rock-salt EuO: theory against experiment

### Density
| source | value | notes |
|---|---|---|
| DFT (r2SCAN) | 8.68 g/cm³ | calculated |
| DFT (PBEsol) | 9.102 g/cm³ | calculated |
| r2SCAN+rVV10 | 8.82 g/cm³ | calculated |
| DFT (PBE) | 8.604 g/cm³ | calculated |
| hybrid DFT (HSE06) | 8.3 g/cm³ | calculated |
| measured | 8.25 g/cm³ | halite, calculated from molar volume |
| measured | 8122 kg/m³, or 8.122 g/cm³ | B1 (NaCl) |
| measured | 8.16 g/cm³ | cubic, theoretical density |
| measured | 8.21 g/cm³ | - |

### Lattice constant a
| source | value | notes |
|---|---|---|
| vdW-DF-cx | 4.985 Å | calculated |
| optB88-vdW | 5.04 Å | calculated |
| r2SCAN+rVV10 | 5.021 Å | calculated |
| hybrid DFT (HSE06) | 5.123 Å | calculated |
| LAK | 5.123 Å | calculated |
| DFT (r2SCAN) | 5.047 Å | calculated |
| DFT (LDA) | 4.904 Å | calculated |
| DFT (PBE) | 5.057 Å | calculated |
| DFT (PBEsol) | 4.965 Å | calculated |
| PBE+D3 | 5.012 Å | calculated |
| RPBE | 5.134 Å | calculated |
| HSEsol | 5.056 Å | calculated |
| PBE0 | 5.124 Å | calculated |
| r2SCAN+D3 | 5.026 Å | calculated |
| measured | 5.144 Å | 298.15 K |

### Debye temperature
| source | value | notes |
|---|---|---|
| PBE0 | 352 K | calculated |
| hybrid DFT (HSE06) | 351 K | calculated |
| DFT (PBE) | 351 K | calculated |
| DFT (LDA) | 384 K | calculated |
| r2SCAN+D3 | 362 K | calculated |
| r2SCAN+rVV10 | 362 K | calculated |
| LAK | 353 K | calculated |
| DFT (PBEsol) | 370 K | calculated |
| HSEsol | 359 K | calculated |
| DFT (r2SCAN) | 358 K | calculated |
| rVV10 | 357 K | calculated |
| optB88-vdW | 358 K | calculated |
| r2SCAN+D4 | 361 K | calculated |
| optB86b-vdW | 363 K | calculated |
| measured | 350 K | single crystal, from elastic constants, from ultrasonic elastic constants at 78 K |
| measured | 353 K | - |

### Volume
| source | value | notes |
|---|---|---|
| AM05 | 15.38 Å³/atom | calculated |
| PBEsol, at 300 K with vibrations, on the crystal relaxed again in that | 15.54 Å³/atom | calculated |
| DFT (LDA) | 14.74 Å³/atom | calculated |
| PBE0 | 16.82 Å³/atom | calculated |
| DFT (PBE) | 16.17 Å³/atom | calculated |
| DFT (r2SCAN) | 16.07 Å³/atom | calculated |
| r2SCAN+rVV10 | 15.82 Å³/atom | calculated |
| PET-OMat (a learned potential that was trained on PBE), at its own relaxed structure and not DFT's | 16.4 Å³/atom | calculated |
| DFT (PBEsol) | 15.3 Å³/atom | calculated |
| PBE+D3 | 15.74 Å³/atom | calculated |
| MACE-MPA-0 (a learned potential that was trained on PBE), at its own relaxed structure and not DFT's | 16.41 Å³/atom | calculated |
| hybrid DFT (HSE06) | 16.81 Å³/atom | calculated |
| BLYP | 17.01 Å³/atom | calculated |
| r2SCAN, at 300 K with vibrations | 16.3 Å³/atom | calculated |
| measured | 17.01 Å³/atom | diffraction |

### Curie temperature
| source | value | notes |
|---|---|---|
| r2SCAN+U | 146 K | calculated |
| measured | 69.6 K | - |

### Bulk modulus
| source | value | notes |
|---|---|---|
| DFT (PBE) | 96.5 GPa | calculated |
| r2SCAN0 | 100 GPa | calculated |
| PBEsol, Reuss's bound at 300 K, on the crystal relaxed again in that | 106 GPa | calculated |
| DFT (r2SCAN) | 105 GPa | calculated |
| PBE+D3 | 104 GPa | calculated |
| revPBE+D3 | 99.9 GPa | calculated |
| RPBE | 85.8 GPa | calculated |
| BLYP | 87.8 GPa | calculated |
| MACE-MPA-0 (machine-learned potential) | 98.04 GPa | calculated |
| DFT (LDA) | 128 GPa | calculated |
| DFT (PBEsol) | 112 GPa | calculated |
| revPBE | 87.8 GPa | calculated |
| PBE0 | 93.9 GPa | calculated |
| hybrid DFT (HSE06) | 92.6 GPa | calculated |
| measured | 118 GPa | high-pressure compression |
| measured | 110 GPa | - |
| measured | 92 GPa | single crystal, 78 K, adiabatic |

### Static dielectric constant
| source | value | notes |
|---|---|---|
| hybrid DFT (HSE06) | 47.7 | calculated |
| measured | 24 | rocksalt, infrared reflectivity |

### Band gap
| source | value | notes |
|---|---|---|
| hybrid DFT (HSE06) | 0.22 eV | calculated |
| r2SCAN+U, with Eu²⁺ and U = 5 eV, on the r2SCAN structure | 0.00 eV | calculated |
| optB88-vdW | 0.00 eV | calculated |
| LAK, on the r2SCAN structure | 0.00 eV | calculated |
| DFT (PBEsol) | 0.00 eV | calculated |
| AM05 | 0.00 eV | calculated |
| HSEsol | 0.00 eV | calculated |
| TASK, on the r2SCAN structure | 0.00 eV | calculated |
| vdW-DF-cx | 0.00 eV | calculated |
| DFT (LDA) | 0.00 eV | calculated |
| revPBE | 0.00 eV | calculated |
| PBE0 | 0.89 eV | calculated |
| DFT (PBE) | 0.00 eV | calculated |
| DFT (r2SCAN) | 0.00 eV | calculated |
| measured | 1.1 eV | optical gap, NaCl type, onset of absorption, approximate, bulk powder or single crystal, optical absorption |
| measured | 1.12 eV | - |
| measured | 1.15 eV | - |

### C11
| source | value | notes |
|---|---|---|
| r2SCANh | 208 GPa | calculated |
| DFT (PBE) | 196 GPa | calculated |
| RPBE | 168 GPa | calculated |
| DFT (PBEsol) | 239 GPa | calculated |
| BLYP | 172 GPa | calculated |
| hybrid DFT (HSE06) | 186 GPa | calculated |
| DFT (r2SCAN) | 217 GPa | calculated |
| PBE0 | 188 GPa | calculated |
| MACE-MPA-0 (machine-learned potential) | 184.7 GPa | calculated |
| DFT (LDA) | 276 GPa | calculated |
| rev-vdW-DF2 | 226 GPa | calculated |
| rVV10 | 218 GPa | calculated |
| r2SCAN+rVV10 | 232 GPa | calculated |
| optB86b-vdW | 230 GPa | calculated |
| measured | 192 GPa | single crystal, 78 K, ultrasonic velocities |
| measured | 190 GPa | ultrasonic velocity |